r²SCAN gives Y2Mg3Zn2 (space group C2/m) a 11 component of the elastic stiffness tensor in Voigt notation of 49.9 GPa, a 12 component of the elastic stiffness tensor in Voigt notation of 49.8 GPa, a 13 component of the elastic stiffness tensor in Voigt notation of 40.5 GPa, a 22 component of the elastic stiffness tensor in Voigt notation of 72.9 GPa, a 23 component of the elastic stiffness tensor in Voigt notation of 43.6 GPa and a 33 component of the elastic stiffness tensor in Voigt notation of 76.1 GPa. r²SCAN gives La2In2Ge (space group Cmcm) an average Bader volume per La atom of 26.3 Å³, an average Bader volume per In atom of 29.4 Å³ and an average Bader volume per Ge atom of 32.2 Å³. r²SCAN gives BaC2 (space group C2/c) (remark: without LO-TO splitting) a highest optical phonon frequency at Γ of 1897 1/cm. In experiments on BaC2 (I4/mmm), the highest zone-centre phonon is 1833 cm⁻¹ (Raman). r²SCAN predicts that Na2UNpN4 (space group P2/m) has a distance between the nearest uranium and nitrogen atoms of 2.23 Å, a distance between the nearest neptunium and nitrogen atoms of 2.28 Å and a distance between the nearest sodium and nitrogen atoms of 2.65 Å. r2SCAN+rVV10 gives Fm-3m Pt(111) on P-6m2 WN(0001), fit 2 an interfacial work of separation of 6.78 J/m², a shortest film–substrate distance of 2.64 Å and a contact potential difference of 0.504 eV. r2SCAN+rVV10 with HSE06 band edges predicts that interstitial As in In2AlAs3 (space group I-4m2) has a number of unpaired spins in charge state +2 of 1, a number of unpaired spins in charge state +1 of 0.00 and a number of unpaired spins in charge state 0 of 1. HSE predicts that MgCo2Cl6 (space group C2/m) has a maximum absolute local magnetic moment on Co (atomic-sphere integration) of 2.60 μB. HSE gives AgCrTiS4 (space group P2/m) a computed band-gap energy of 1.0 eV. optB88-vdW predicts that Sc2H2IBr3 (space group P3m1) has a computed min. direct gap of 2.097 eV. r²SCAN gives Hf7Si (space group I4/mmm) a heat of formation of 0.0 eV atom⁻¹. r2SCAN+rVV10 shifted to the HSE06 gap gives C15H12BrClN2O3 (space group Cc) an index of refraction at 16° to the a-axis for a wavelength of 589 nm of 1.61, an index of refraction at 589 nm for light polarized 21° from the c-axis of 2.02 and a refractive index for 589 nm light polarised parallel to the b-axis of 2.27. r²SCAN gives HfTiCoIn (space group P4mm) a rigidity modulus of 50.3 GPa, an elastic modulus (E) of 133 GPa, a lateral contraction ratio ν of 0.32, a density of 9.51 g cm⁻³, a bulk modulus under hydrostatic loading of 123 GPa and a Ranganathan–Ostoja-Starzewski anisotropy index of 1.3. r2SCAN+rVV10 predicts that CsAuI2Cl (space group I4/mmm) has an electron density-of-states effective mass of 1.4 mₑ, a 300 K effective density of conduction-band states NC of 4.4e+19 cm^-3, a splitting between the lowest and second-lowest conduction bands of 2.18 eV, a valence-band hole effective mass of 0.19 mₑ, a density-of-states mass md* for holes of 0.93 mₑ and an effective DOS Nv (T = 300 K) of 2.3e+19 cm^-3. r2SCAN+D3(BJ)-ATM predicts that Ca2Sn3O8 (space group C2/m) has an average volume per atom of 14 Å³ per atom. r²SCAN gives SrPdAgZn (space group R3m) an average volume per atom of 23 Å³ per atom. r²SCAN predicts that Ca2InAlF8 (space group P2/m) has an electron mass in a direction 6° away from the perpendicular to the b–c plane of 0.46 mₑ, an electron effective mass at 6° from the c axis of 0.93 mₑ and a me* along b of 3.0 mₑ. r²SCAN gives LaFeRuGe2 (space group I-4m2) an asymptotic Curie temperature of -651 K. HSE gives Cs2CaCe2Se6 (space group C2/m) a computed band-gap energy of 2.1 eV. r2SCAN+rVV10 with HSE06 band edges predicts that P-4m2 HgCdTe2(112) [zincblende (110)] on R-3m RbSmSe2(10-14) (remark: 4f levels left out) has an Ev(film) - Ev(substrate) of 0.59 eV and an Ec(film) - Ec(substrate) of -1.49 eV. HSE predicts that RhVO4 (space group P43) has a computed minimum vertical gap between the valence and conduction bands of 1.68 eV. r2SCAN+rVV10 predicts that Ag2CdSnTe3S(010) surface (space group Cm) (terminated by Ag over 2 Te) has a work function φ of 5.4 eV. r²SCAN predicts that Np2N (space group P-3m1) has a Vzz at the N nucleus of -0.80 ×10²¹ V/m², a (Vxx − Vyy)/Vzz at the N site of 0.00, a magnitude of the N quadrupole coupling constant of 0.395 MHz and a highest pure quadrupole resonance frequency of nitrogen of 0.296 MHz. r²SCAN predicts that Zr2CuGe4(111) surface (space group Cmcm) has a work function φ of 4.2 eV. r²SCAN predicts that GaHfTe (space group P4/nmm) has a bulk modulus B of 92 GPa.